Formula; Symmetry; System; Functional; Result
MgHg3S2Te2; Pm; +1.6% biaxial strain in the (001) plane; DFT (PBEsol); "energy relative to the unstrained cell 2.793 meV/atom; mean in-plane stress, positive in tension 0.955 GPa"
defect chalcopyrite HgIn2Se4; -; -; r2SCAN+rVV10; bulk modulus 34 GPa
Pd12Zn3In; P4/mmm, tetragonal; -; DFT (r2SCAN); "interband ε2 (0.5 eV) 86; interband ε2 (0.75 eV) 56; interband ε2 (1 eV) 27; interband ε2 (1.25 eV) 18; interband ε2 (1.5 eV) 18; interband ε2 (2 eV) 20"
C2/m Al2O3(100) on F-43m SiGe(110); -; -; r2SCAN+rVV10; "work of separation 0.294 J/m²; shortest distance across 1.71 Å; interface dipole -0.777 eV"
CaGa2Te4; P-42m; -; DFT (r2SCAN); median energy of the optical transitions 4.582 eV
KNaMg2Si4O10F2; C2, monoclinic; -; a hybrid's calculation of manganese's light (HSE06 ΔSCF on r2SCAN+U's structure, scaled to measurement); energy of Mn²⁺'s emission 1.716 eV
CsKCd2SPo2; Cm, monoclinic; biaxial ε∥ = +1.2%, (001) plane; DFT (PBEsol); lowest optical phonon at the zone centre (negative if imaginary) 37.81 cm⁻¹
BaCa2Ag; P4/mmm, tetragonal; -; DFT (r2SCAN); "field gradient's asymmetry (Ba) 0.00; field gradient's asymmetry (Ca) 0.00"